DFT results

formula	symmetry	case	method	remark	result	expt.
Ba4CaCu2O6(CO3)	Amm2	-	DFT-r2SCAN	signs depend on the cell's orientation	d31 coefficient for second-harmonic generation -5.42 pm/V; d33 coefficient for second-harmonic generation -3.09 pm/V; d32 coefficient for second-harmonic generation 0.74 pm/V	-
Ir2ZnB2	#139	-	PBEsol+SOC	-	ħω_max 92 meV	-
delta1-MoN	-	-	DFT-r2SCAN	-	density 9.06 g/cm^3; energy above the lowest-energy combination of other phases 140 meV/atom; atomization energy per atom 5.62 eV per atom; DOS at the Fermi level 0.53 per eV per atom	MoN (hexagonal): density = 9.18 g/cm³ (theoretical (full) density)
LaCuO3	#40	-	DFT-r2SCAN	-	centre of the most intense infrared absorption band 581 cm⁻¹; intensity of the strongest IR band 965 km/mol; combined IR intensity of all vibrational modes 2921 km/mol; highest polar longitudinal optical phonon frequency 678 cm⁻¹	-
La2SbO5	#2	-	r²SCAN+rVV10	-	density 6.39 g/cm^3; energy above the lowest-energy combination of other phases 77 meV/atom	-
V4CuZn	#123	-	DFT-PBEsol	-	lowest zone-centre optic mode frequency (negative when imaginary) 81.95 cm⁻¹	-
VMoTe4	#187	-	r²SCAN+rVV10	-	shear modulus 24.7 GPa; E 60.4 GPa; Poisson's ratio 0.23; density 7.02 g/cm^3; bulk modulus 31.3 GPa; universal anisotropy factor A_U 1.7	-
Cu2HgSnSe3S	Cm	(100) surface	DFT-r2SCAN	-	specific surface energy 0.39 J/m^2	-
antifluorite K2PtCl6	Fm-3m	-	r²SCAN+rVV10	-	CBM effective mass 0.65 m_e	-
K2CeHgS4	#10	-	r²SCAN+rVV10	-	computed energy gap 0.65 eV	-
ordered Hg0.75Cd0.25S	#121	-	r²SCAN+rVV10	-	E(VB) − E(VB−1) 0.00 eV	-
Ga2NP	#26	(110) surface plane, 12.1 Å film	DFT-PBEsol	-	specific surface energy 0.73 J/m^2	-
bixbyite Lu2O3 (100)/pyrochlore La2Sn2O7 (100)	-	-	r²SCAN+rVV10	-	minimum interfacial distance 1.98 Å	-
glassy In0.57Ga0.33Zn0.1O1.45	-	-	r²SCAN+rVV10	a learned potential made the glass; this method failed its lab check; its conductivities tend to be low	κ_AF(600 K) 0.864 W/m-K	-
KCm(NH2)4	#15	-	r²SCAN shifted to the HSE06 gap	-	static refractive index n(0) 1.70; optical dielectric constant 2.88; index of refraction at 589 nm 1.73; Δn(λ → ∞) 0.034; birefringence at a wavelength of 589 nm 0.043; reciprocal dispersive power 30	-
cubic BaFeO3	Pm-3m	-	DFT-HSE06	-	computed band gap in one spin channel 1.94 eV	-
Cu2CdSiTe2Se2	#42	(010) surface plane, terminated by a half layer of Cu over Te	r²SCAN+rVV10	-	direction-averaged surface stress (tensile positive) 0.3 N/m	-
ordered Hf0.25Zr0.75Mn2	#160	-	DFT-r2SCAN	-	ρλ along the worst axis 28.7 ×10⁻¹⁶ Ω m²; transport spin polarization P_t -4 %	-
CsSbClF3	I-42m	-	DFT-r2SCAN	-	bulk modulus divided by modulus of rigidity 2.01; longitudinal wave velocity 2.54 km/s; transverse sound velocity 1.39 km/s; average sound velocity 1.55 km/s; Debye temperature θ_D 160 K; lower limit of lattice thermal conductivity 0.36 W/m-K	-
Ti3GeO	#63	-	DFT-r2SCAN	-	per-atom electron population of the occupied O(2p) states 4.9; oxygen 2p band centre (filled states only, Fermi level at zero) -7.51 eV	-
Cu2MgSiS4	#121	silicon-site vacancy	DFT-HSE06	-	(3−/4−) CTL below the CBM 0.54 eV	-
marcasite-type CrSb2	-	-	BLYP	-	lattice parameter a 6.121 Å; cell length b 7.064 Å; c lattice constant 3.462 Å	a = 6.02 Å (γ oP6, on the paper's own axes)
Zr5Ru6Ga	#71	ruthenium-99 Mössbauer spectra	DFT-r2SCAN	-	mean isomer shift δ with respect to metallic ruthenium -0.18 mm/s	-
AuAsSe	#29	conduction-band electrons	HSE06+SOC	-	S (900 K, doping 1e+18 cm⁻³) -231 μV/K; S (900 K, doping 1e+19 cm⁻³) -359 μV/K; S (900 K, doping 1e+20 cm⁻³) -190 μV/K; S (900 K, doping 1e+21 cm⁻³) -80 μV/K	-
YScO2Se	#11	-	DFT-r2SCAN	-	highest phonon frequency ω_max 644 cm⁻¹; highest longitudinal-optic mode frequency at the Brillouin zone centre 619 cm⁻¹; phonon band center 292 cm⁻¹; Debye temperature θ_D from the average phonon frequency 560 K; width of the largest phonon bandgap 0 cm⁻¹; ZPE 54.3 meV/atom	-
AuIn2	I4/mcm	-	DFT-HSE06	-	volume per atom 22.3 Å^3/atom	AuIn2 (Fm-3m): volume = 22.91 Å³/atom (diffraction)
K5IO6	#12	-	DFT-r2SCAN	-	hole mass 3° off [10−1] 8.5 m_e; [101] hole mass 11 m_e; m_h* along b 26 m_e	-
skutterudite EuPt4Ge12	-	europium-151 Mössbauer spectra	DFT-r2SCAN	-	Eu isomer shift relative to EuF3 -11.3 mm/s; quadrupolar coupling constant at the Eu nucleus -0.09 mm/s	-
Sc5Pt4In	#123	-	DFT-r2SCAN	-	L* 73; color coordinate a* 2; yellowness (b*) 21; colour coordinate C* (CIELAB) 21	-
Al3AsSb2	#156	-	DFT-PBEsol	-	single-crystal elastic constant C13 31.88 GPa; single-crystal elastic constant C33 114.0 GPa; single-crystal elastic constant C44 27.58 GPa; Poisson's ratio (Hill) 0.272; hardness (Vickers, empirical estimate) 4.720 GPa; aggregate compressional wave velocity V_P 4.953 km/s	-
HgCo(SCN)4	#82	-	DFT-r2SCAN	-	per-atom electron population of the occupied Hg(5d) states 10; occupied Hg 5d band centre relative to the VBM -6.30 eV; per-atom electron population of the occupied Co(3d) states 7.2; occupied Co 3d band centre relative to the VBM -2.33 eV; per-atom electron population of the occupied C(2p) states 2.1; occupied C 2p band centre relative to the VBM -4.57 eV	-
In2IrO6	#136	-	DFT-r2SCAN	-	volume per atom 12.3 Å^3/atom	-